First-principles data

- cadmium selenide (CdSe) (P63/mmc): PET-OMAD-S (machine-learned potential) entropy at 298.15 K 92.92 J/(mol K) [experimental value: CdSe (α, P63mc): standard entropy = 86.3 J/(mol K) (298.15 K, emf)]
- In2NP (R3m): DFT-PBEsol entropy at 298.15 K 114.92 J/(mol K)
- wurtzite indium phosphide (InP) (P63mc): PET-OMAD-S (machine-learned potential) entropy at 298.15 K 65.14 J/(mol K) [experimental value: InP (F-43m): standard entropy = 59.8 J/(mol K) (298.15 K, evaluated compilation)]
- CdZnSSe (P3m1): DFT-PBEsol entropy at 298.15 K 146.00 J/(mol K)
- IrCuAl2 (P-6m2): DFT-PBEsol entropy at 298.15 K 125.44 J/(mol K)
- ordered Hg0.5Zn0.5Te (P3m1): DFT-PBEsol entropy at 298.15 K 95.24 J/(mol K)
- wurtzite BP (P63mc): PET-OMAD-S (machine-learned potential) entropy at 298.15 K 21.54 J/(mol K) [experimental value: BP (zincblende, F-43m): standard entropy = 26.8 J/(mol K) (298.15 K)]
- hexagonal close-packed rhenium (Re): PET-OMAD-S (machine-learned potential) entropy at 298.15 K 37.78 J/(mol K) [experimental value: standard entropy = 36.9 J/(mol K) (298 K)]
- Cd3SnS4 (P4/mmm): PET-OMAD-S (machine-learned potential) entropy at 298.15 K 313.04 J/(mol K)
- Sn3STe2 (P-3m1): PET-OMAD-S (machine-learned potential) entropy at 298.15 K 290.16 J/(mol K)
- AlB2-type ScB2 (P6/mmm): DFT-PBEsol entropy at 298.15 K 33.36 J/(mol K)
- indium fluoride (InF3) (R-3c): DFT-PBEsol entropy at 298.15 K 109.68 J/(mol K) [experimental value: standard entropy = 110 J/(mol K) (298 K)]
- RbLiSe (P4/nmm): PET-OMAD-S (machine-learned potential) entropy at 298.15 K 113.79 J/(mol K)
- barium hydride iodide (BaHI) (P4/nmm): PET-OMAD-S (machine-learned potential) entropy at 298.15 K 108.84 J/(mol K)
- AlB2-type yttrium diboride (YB2) (P6/mmm), at 8 GPa: PET-OMAD-S (machine-learned potential) entropy at 298.15 K 43.26 J/(mol K)
- matlockite PbFCl: DFT-PBEsol entropy at 298.15 K 118.08 J/(mol K) [experimental value: standard entropy = 121.75 J/(mol K)]